Simulation summary

According to HSEsol, Fe2RuCd3 (space group P4/mmm) (remark: doubtful: the cell isn't fully relaxed) has a total magnetic moment per atom of 1.15 μB per atom.
According to r2SCAN, YbPtP (space group P-6m2) has a total magnetic moment per atom of 0.00 μB per atom.
According to r2SCAN+rVV10, V3Se2S4 (space group P3m1) has a total magnetic moment per atom of 0.00 μB per atom.
According to PBEsol+SOC, BaFeSb2O6 (space group R3) has a total magnetic moment per atom of 0.40 μB per atom.
At the r2SCAN level, Ni5Rh4 (space group I4/mmm) shows a total magnetic moment per atom of 0.91 μB per atom.
At the r2SCAN level, Ge2BAs (space group I-42d) shows a total magnetic moment per atom of 0.00 μB per atom.
At the r2SCAN+U level, CrV2(PO4)3 (space group C2/c) shows a total magnetic moment per atom of 0.00 μB per atom.
According to r2SCAN, Gd2GeO5 (space group C2/c) has a total magnetic moment per atom of 0.00 μB per atom.
According to r2SCAN+rVV10, Na3SnBi2 (space group Cmcm) has a total magnetic moment per atom of 0.00 μB per atom.
According to r2SCAN, MnIr2Se4 (space group Fd-3m) has a total magnetic moment per atom of 0.00 μB per atom.
According to r2SCAN, Co2Ga3 (space group P-4c2) has a total magnetic moment per atom of 0.00 μB per atom.
According to r2SCAN+U, RbCdPuBr6 (space group P-31c) has a total magnetic moment per atom of 0.56 μB per atom.
At the HSEsol level, hexagonal-diamond Ge (space group P6_3/mmc) shows a total magnetic moment per atom of 0.00 μB per atom.
As measured, Ni0.2Mn0.8Al (alloy, Pm-3m) has a saturation moment per atom of 0.62 μB (4 K, vibrating sample magnetometry). According to v2-sregTM, Mn4NiAl5 (space group P4/mmm) has a total magnetic moment per atom of 0.96 μB per atom.
According to r2SCAN, Sc4ZrTi3Co8 (space group Pm-3m) (remark: doubtful) has a total magnetic moment per atom of 0.27 μB per atom.
At the r2SCAN+rVV10 level, Pb2IrBr8 (space group P-1) shows a total magnetic moment per atom of 0.00 μB per atom.
At the r2SCAN level, Lu3B3N (space group P-3m1) shows a total magnetic moment per atom of 0.00 μB per atom.
According to r2SCAN, Ra4Zr3TiO12 (space group P4/mmm) has a total magnetic moment per atom of 0.00 μB per atom.
According to r2SCANh, Zn7PdIn16O32 (space group P-43m) (remark: the magnetic order is undecided) has a total magnetic moment per atom of 0.04 μB per atom.
At the r2SCAN level, Sc2HfFe (space group Cmcm) shows a total magnetic moment per atom of 0.00 μB per atom.
According to PBEsol, Lu3IrCo2 (space group P-3m1) (cell parameters taken from Sc3IrCo2) has a total magnetic moment per atom of 0.05 μB per atom.
At the HSE06 level, Ba3W2O9 (space group R-3c) shows a total magnetic moment per atom of 0.00 μB per atom.
According to r2SCAN+U, Li4Mn5O10 (space group P-1) has a total magnetic moment per atom of 0.00 μB per atom.
At the HSE06 level, Co2Si (space group Fm-3m) (+1% biaxial strain in the (001) plane) (remark: doubtful) shows a total magnetic moment per atom of 0.43 μB per atom.
At the r2SCAN level, K3Cu2MgF9 (space group Cmcm) shows a total magnetic moment per atom of 0.00 μB per atom.
According to HSEsol, Y3SbO6 (space group R3) has a total magnetic moment per atom of 0.00 μB per atom.
According to r2SCAN, TiV2Cr (space group Immm) has a total magnetic moment per atom of 0.00 μB per atom.
At the r2SCAN level, Ca3Ga2Ge4O14 (space group C2) shows a total magnetic moment per atom of 0.00 μB per atom.
According to HSEsol, Mn6Ga2Al (space group C2/m) has a total magnetic moment per atom of 2.52 μB per atom.
According to HSE06, Ta2W2Co (space group I4/mmm) (cell parameters taken from Ta2W2Ru) has a total magnetic moment per atom of 0.36 μB per atom.
At the r2SCAN level, Tm2RuIr3 (space group P6_3/mmc) (remark: 4f moments left out) shows a total magnetic moment per atom of 0.00 μB per atom.
At the MS0 level, TaVMn4Ga2 (space group I4/mmm) (remark: doubtful) shows a total magnetic moment per atom of 0.49 μB per atom.